We ran r2SCAN meta-GGA on AgZn2AlS4 (I-42m) and found that its volume is 20.4 A^3/atom.
When chalcopyrite zinc silicon diphosphide is calculated with r²SCAN+rVV10, the volume is 18.8 A^3/atom.
We ran r²SCAN+rVV10 on NbW2Mo2As4 (P4/m) and found that its volume is 17.1 A^3/atom.
When Cu15O12(AsO4)2 (P-1) is calculated with r2SCAN meta-GGA, the volume is 10.4 A^3/atom.
We ran mBEEF on WRh3 (Pm-3m) and found that its volume is 13.8 A^3/atom. When WRh3 (P63/mmc) is measured, the volume is 14.00 Å³/atom (diffraction).
We ran r2SCAN meta-GGA on Sc2Sn5 (Pmmn) and found that its volume is 24.2 A^3/atom.
We ran PET-OMAD-S (machine-learned potential) on α-divanadium pentoxide (Pmmn) and found that its volume is 12.8 A^3/atom. As measured, it has a volume of 12.80 Å³/atom (292 K, diffraction).
When KLaFe(CN)6 (potassium lanthanum ferrocyanide) (P-31c) is calculated with r2SCAN meta-GGA, the volume is 18.2 A^3/atom. Experiment gives it a volume of 18.24 Å³/atom (150 K, diffraction).
When Ba2Cu2O5 (Pbam) is calculated with r2SCAN meta-GGA, the volume is 13.9 A^3/atom.
When CaTi3O7 (Pnma) is calculated with r2SCAN meta-GGA, the volume is 13.3 A^3/atom.
We ran r2SCAN meta-GGA on GaAl4N5 (Imm2) and found that its volume is 10.6 A^3/atom.
When tetragonal yttrium dicarbide (+2% biaxial strain in the (001) plane) is calculated with HSE06 hybrid DFT, the volume is 14.4 A^3/atom. Measurements on unstrained YC2 (I4/mmm) find a volume of 13.95 Å³/atom (diffraction).